Within r2SCAN, cubic antiperovskite MgNi3C is found to have a density ρ of 6.51 g/cm3, an energy above the convex hull of competing phases of 53 meV/atom, a crystal binding energy relative to isolated atoms of 4.77 eV/atom and a Fermi-level density of states of 0.96 per eV per atom.
Within PBE, K2S (Fm-3m) is found to have a theoretical bandgap of 2.3 eV.
Within PBEsol, Al1 N2 P1 (P-4m2) (at the lattice parameters of AlBN2) is found to have a density of states within about 0.2 eV of the Fermi energy of 0.341 states/eV per atom.
fluorite CaF2 was studied in GLLB-SC, where its electron effective mass equals 0.62 m0.
S4 Ta1 Ti1 (P2/m) was studied in r2SCAN, where its width of the spectral range with hyperbolic behavior equals 0.46 eV, its chroma C* equals 19, its CIE 1976 lightness (L*) equals 68, its a* equals -3, its color coordinate b* equals 18 and its lowest plasma energy Ep over electric-field directions equals 1.00 eV.
SrZn2Sb2 (P-3m1) was studied in WC, where its density of states within about 0.4 eV of the Fermi energy equals 0.045 states/eV per atom.
GaAs, doped with 10^18.5 cm⁻³ Zn, grown at 400 °C with anion share 1 was studied in r2SCAN, where its log10 of the p-type carrier density in 1/cm³ equals 18.50, its acceptor binding energy equals 0.0222 eV and its chemical potential excess over saturation equals -0.237 eV.
Within r2SCAN+rVV10, K1 Mn2 Sb1 Se1 (I4mm) is found to have a ΔEf of -0.7 eV/atom.
B2 KI was studied in r2SCAN+rVV10, where its cell volume per atom equals 38 Å^3/atom. Measurements on KI (Fm-3m) find a volume of 43.78 Å³/atom (diffraction).
Within PBE, Al5 Pd2 Pt8 Sc5 (I4/m) is found to have a density ρ of 10.85 g/cm3, a crystal binding energy relative to isolated atoms of 5.56 eV/atom and a Fermi-level density of states of 0.47 per eV per atom.
Within PBE, F3 Lu1 (P-3m1) (biaxially strained by +1.2% in the (0001) plane) is found to have an ε(0) of 13. In the lab, unstrained F3 Lu1 (Pnma) shows a static permittivity of 9.093 (along a, 295 K, polarized infrared reflectance).
Within HSE06, Ga1 In2 N3 (P-3m1) is found to have a theoretical Eg^dir of 1.732 eV.
antifluorite Na2S (Fm-3m) (+1% biaxial strain in the (001) plane) was studied in MACE-MPA-0+D3(BJ) (machine-learned potential), where its cell volume per atom equals 23 Å^3/atom. When unstrained Na2S (Fm-3m) is measured, the volume is 23.39 Å³/atom (diffraction).
ordered AlP0.5As0.5 (R3m) was studied in PET-OMAD-S (machine-learned potential) (remark: without LO-TO splitting), where its highest phonon wavenumber at q = 0 (without LO–TO splitting) equals 437 1/cm.
PbZrO3 (Pbam) was studied in r2SCAN, where its ΔEf equals -2.7 eV/atom.
Within r2SCAN+rVV10, As4 I2 Se5 (R-3m) is found to have a density ρ of 5.49 g/cm3, an energy above the convex hull of competing phases of 42 meV/atom and a crystal binding energy relative to isolated atoms of 2.73 eV/atom.
the (110) CsCl-type RuSi surface (Pm-3m) was studied in r2SCAN, where its workfunction equals 5.0 eV.
C15 ZrZn2 was studied in r2SCAN, where its theoretical bandgap equals 0.0 eV. In experiments on ZrZn2 (Fd-3m), the band gap is 0 eV (cubic Laves, MgCu2 type, a metal, no gap).
Within r2SCAN, CdB2O4 (Pc) is found to have a cell volume per atom of 9 Å^3/atom.
F7 Mo2 Rb1 (Fm-3m) (transition: Néel) was studied in r2SCAN+U fit to orders, Monte Carlo, where its Néel temperature TN from a fit to the energies of magnetic orderings equals 254 K.
alpha-NaAlH4 (temperature: 300) was studied in r2SCAN, where its κL,c(300 K) from DFT (r2SCAN) + phonon BTE equals 2.44 W/m-K.
Bi1 Cl6 Cu1 K2 (R3) was studied in r2SCAN+rVV10, where its cell volume per atom equals 28 Å^3/atom.
Within PBE, T2-MgAl2C2 ([11-20] axis strained uniaxially by +1%) is found to have an electron effective mass of 0.36 m0.
C1 Mo1 Si1 W1 (P3m1) was studied in PET-MAD-S 1.6 (machine-learned potential), where its bulk modulus B0 equals 260 GPa.
C3 Hf1 Ti2 (I4/mmm) was studied in SevenNet-l3i5 (machine-learned potential), where its lowest q = 0 optical phonon frequency ν_opt (minus sign if imaginary) equals 165.0 1/cm.
B6 Gd1 Sc1 Ta2 (Pmn21) was studied in r2SCAN, where its largest atom-resolved magnetic moment equals 7.04 μ_B, its magnetic polarization J equals 0.75 T, its abs(P(EF)) equals 21 % and its energy of the lowest non-ferromagnetic order relative to the ferromagnetic state equals 5 meV per magnetic atom.
Within r2SCAN, defect chalcopyrite CdGa2S4 (I-4) is found to have an effective hole mass mh* along the direction of largest mass of 1.39 m0, an energy separation between the highest and second-highest valence bands at the VBM k-point of 0.02 eV, a closest approach in energy of the next band to the lowest conduction band in the vicinity of the CBM of 1.17 eV and a minimum energy spacing between the highest and second-highest valence bands near the band edge of 0.00 eV. Experiment gives it a hole mass of 0.59 m_e (single crystal, 10 K, analysis of measured exciton spectra).
Zr3O4TeS (P4mm) was studied in HSE06, where its theoretical Eg (direct) equals 1.03 eV.
Within DD-r2SCANH with spin-orbit coupling, half-Heusler ScPtSb is found to have an offset of the lowest direct gap above the band gap computed with DD-r²SCANH of 0.75 eV.
Within r2SCAN+U, Li3Ni2RuO6 (C2) is found to have a largest atom-resolved magnetic moment of 1.68 μ_B and an energy of the lowest non-ferromagnetic order relative to the ferromagnetic state of -43 meV per magnetic atom.
Al2 Ge2 Y1 (P-3m1) was studied in PBEsol, where its phonon-limited resistivity along the most conductive direction at 300 K equals 11.72 μΩ-cm, its maximum-to-minimum directional resistivity ratio equals 8.09, its phonon contribution to the electrical resistivity at 77 K (Ziman formula) equals 2.64 μΩ-cm, its temperature coefficient of resistivity (TCR) due to electron-phonon scattering at 300 K equals 0.37 % per K, its τ_Drude(300 K) equals 13.2 fs and its plasma frequency (PBEsol) equals 4.74 eV.
Mg1 O3 Zn2 (I-4m2) was studied in PBEsol, where its a equals 3.242 Å, its c lattice constant equals 13.52 Å, its density ρ equals 4.744 g/cm3, its mean nearest-neighbour distance equals 1.972 Å, its minimum distance from Zn to its nearest neighbors equals 1.977 Å and its first-shell Zn bond distance (max.) equals 1.980 Å.